Computed values

Ra3HgGe2O8 (P-3m1, no. 164)
functional: r²SCAN
EFG tensor eigenvalue Vzz for Ge: -6.63 ×10²¹ V/m²
Ge-site field-gradient asymmetry parameter: 0.00
abs(CQ) for Ge: 31.4 MHz
max. NQR freq. (Ge): 5.23 MHz

K6HgS4 (P63mc)
functional: r²SCAN+rVV10
K/G: 2.37
longitudinal sound velocity vL: 3.69 km/s
S-wave velocity VS: 1.92 km/s
Debye-averaged speed of sound: 2.15 km/s
Debye temperature TD: 207 K
κ_min: 0.44 W m-1 K-1

Cu2ZnGeTe3S (Cm), at 300 K
functional: r²SCAN+rVV10
median mean free path Λ of thermal energy carriers: 120 nm
median group speed of heat-conducting phonon modes: 2.1 km/s
median lifetime of the phonons responsible for heat conduction: 48 ps

Ta5Co (C2/m, no. 12)
functional: r²SCAN
mean net atomic charge of Ta from Bader analysis: 0.17 e
mean net atomic charge of Co from Bader analysis: -0.86 e

La4CoSn8 (Pmm2, no. 25)
functional: r²SCAN
bulk elastic modulus: 56 GPa

Bi8Se9 (R-3m)
functional: r²SCAN+rVV10
first moment of the normalized bismuth partial phonon density of states: 73 cm^-1
first moment of the normalized selenium partial phonon density of states: 119 cm^-1

Pnma PtGe(001)/R-3m CuAlO2(01-12) stack
functional: r²SCAN+rVV10
shortest nearest-neighbour distance across the interface: 2.51 angstrom
interfacial dipole: 0.52 eV

ScMo5 (Cmmm, no. 65)
functional: r²SCAN
remark: metallic, and in good metals electrons carry most of the heat
electronic heat conductivity λe at 300 K by the Wiedemann–Franz–Lorenz law: 81 W m-1 K-1
K/G: 2.22
longitudinal sound velocity vL: 6.15 km/s
S-wave velocity VS: 3.26 km/s
Debye-averaged speed of sound: 3.64 km/s
Debye temperature TD: 429 K
κ_min: 1.1 W m-1 K-1

amorphous 88.3SnO2-11.7Ga2O3 (mol%)
functional: r²SCAN+rVV10
remark: a learned potential made the glass; this method failed its lab check; its conductivities tend to be low
kAF (T = 100 K): 0.447 W m-1 K-1
kAF (T = 150 K): 0.605 W m-1 K-1
kAF (T = 200 K): 0.717 W m-1 K-1
kAF (T = 250 K): 0.797 W m-1 K-1
kAF (T = 400 K): 0.923 W m-1 K-1
kAF (T = 500 K): 0.962 W m-1 K-1

Ba8Bi5F (I-4)
functional: r²SCAN+rVV10
atomic volume: 41.1 Å3/atom

Zr6ZnTe2 (P-62m)
functional: r²SCAN
mean interband ε″ (800–2500 nm): 43

SnAsTe3 (R3m, no. 160)
functional: r²SCAN+rVV10
hyperbolic spectral bandwidth Δ(ħω): 0.00 eV
mean interband ε″ (800–2500 nm): 29

V3AsO9 (Cc, no. 9)
functional: r²SCAN
modulus of elasticity in shear: 7.5 GPa
modulus of elasticity: 17.9 GPa
Poisson's ratio ν: 0.19
density: 2.62 g cm⁻³
bulk modulus (K): 8.4 GPa
universal anisotropy index (5G_V/GR + KV/KR − 6): 1.6

W0.25Mo0.75 (Im-3m), random alloy
functional: r²SCAN
energy of mixing: -0.6 meV/atom
enthalpic interaction parameter: -0.003 eV per shared site
density: 12.46 g cm⁻³
unit-cell volume increase over the Vegard value: 0.0 %

film of Ca(111) on HfC(001) (rock salt structure)
functional: r²SCAN+rVV10
separation work: 1.63 J/m²
adhesion work (no more than twice the surface energy of the metal): 1.12 J/m²
θc: 0 degrees
interfacial distance: 2.46 angstrom

orthorhombic AgGaS2
functional: HSE
calculated widest DOS gap near the Fermi level EF: 2.369 eV
calculated highest occupied to lowest unoccupied eigenvalue gap: 2.369 eV
measured: AgGaS2 (Pna21): band gap 2.81 eV (nanostructure, UV-vis absorption edge)